With r2SCAN, we obtain for Ti4Si2CN (space group P-3m1) an energy above the ground-state hull of 67 meV/atom, a cohesive energy of the solid of 6.14 eV/atom, a density of states at the Fermi energy of 0.37 per eV per atom, a bare Sommerfeld coefficient of 6.96 mJ/(mol K²) and a ρ of 4.53 g cm⁻³.

Calculations on YRuIr2B (space group P4/mmm, no. 123) with r2SCAN yield an energy above the ground-state hull of 67 meV/atom, a cohesive energy of the solid of 6.80 eV/atom, a density of states at the Fermi energy of 0.32 per eV per atom, a bare Sommerfeld coefficient of 3.75 mJ/(mol K²), a ρ of 13.25 g cm⁻³ and a formation energy per atom including spin-orbit coupling of -0.609 eV/atom.

With r2SCAN, we obtain for Ca2LaPd (space group Pnma, no. 62) an energy above the ground-state hull of 36 meV/atom, a cohesive energy of the solid of 3.45 eV/atom, a density of states at the Fermi energy of 0.96 per eV per atom, a bare Sommerfeld coefficient of 9.08 mJ/(mol K²) and a ρ of 4.20 g cm⁻³.

With a learned potential, harmonic, at constant volume, without any electrons' part, on a structure that the potential relaxed and DFT didn't, we obtain for ZnNiZrO5 (space group Pbam, no. 55) a harmonic heat capacity at 298 K by a learned potential of 144.0 J/(mol K).

With r2SCAN+rVV10, we obtain for CaCd2Sb2 (space group P-3m1, no. 164) a lattice vibrational entropy at 50 K of 41.5 J/(mol K), a lattice vibrational entropy at 100 K of 99.5 J/(mol K), a lattice vibrational entropy at 200 K of 176.5 J/(mol K), a lattice vibrational entropy at 298 K of 224.5 J/(mol K), a lattice vibrational entropy at 600 K of 310.5 J/(mol K) and a lattice vibrational entropy at 1000 K of 374.0 J/(mol K).

With PET-MAD, harmonic, at constant volume, on a structure that the potential relaxed and DFT didn't, we obtain for Si2Se3 (space group C2/m, no. 12) a harmonic heat capacity at 298 K by a learned potential of 109.5 J/(mol K).

Calculations on CsEuInTe3 (space group Cmcm, no. 63) with r2SCAN+rVV10 yield an energy above the ground-state hull of 35 meV/atom, a cohesive energy of the solid of 3.46 eV/atom, a density of states at the Fermi energy of 0.36 per eV per atom, a bare Sommerfeld coefficient of 5.16 mJ/(mol K²), a ρ of 5.41 g cm⁻³ and a formation energy per atom including spin-orbit coupling of -1.233 eV/atom.

Calculations on MgPt (space group P4/mmm, no. 123) with r2SCAN yield an energy above the ground-state hull of 0.0 meV/atom, a cohesive energy of the solid of 4.61 eV/atom, a density of states at the Fermi energy of 0.20 per eV per atom, a bare Sommerfeld coefficient of 0.92 mJ/(mol K²), a ρ of 11.79 g cm⁻³ and a formation energy per atom including spin-orbit coupling of -0.873 eV/atom. Measurements on MgPt (P213) find a formation enthalpy of -157 kJ/mol (at 298 K, by solution calorimetry).

Calculations on LaRuSi3 (space group Fmm2, no. 42) with PBEsol+DMFT yield a Sommerfeld coefficient γ of 4.240 mJ/(mol K²). In the lab, LaRuSi3 (I4mm) shows a Sommerfeld coefficient of 6.5 mJ/(mol K²) (at a low temperature, by relaxation calorimetry, on a polycrystal).

Calculations on CaPd2Ga3 (space group P6/mmm) with PET-OMAD-S (machine-learned potential) yield a 298.15 K entropy of 234.42 J/(mol K).

With PBEsol+DMFT, we obtain for ruthenium sesquisilicide (Ru2Si3) (space group I4/mmm, no. 139) a Sommerfeld coefficient γ of 19.425 mJ/(mol K²).

Calculations on NaPb2LaS4 (space group I4/mmm, no. 139) with r2SCAN+rVV10 yield a C_v(50 K) of 78.4 J/(mol K), a C_v(100 K) of 143.2 J/(mol K), a C_v(200 K) of 181.6 J/(mol K), a C_v(298 K) of 191.2 J/(mol K), a C_v(600 K) of 197.6 J/(mol K) and a C_v(1000 K) of 198.4 J/(mol K).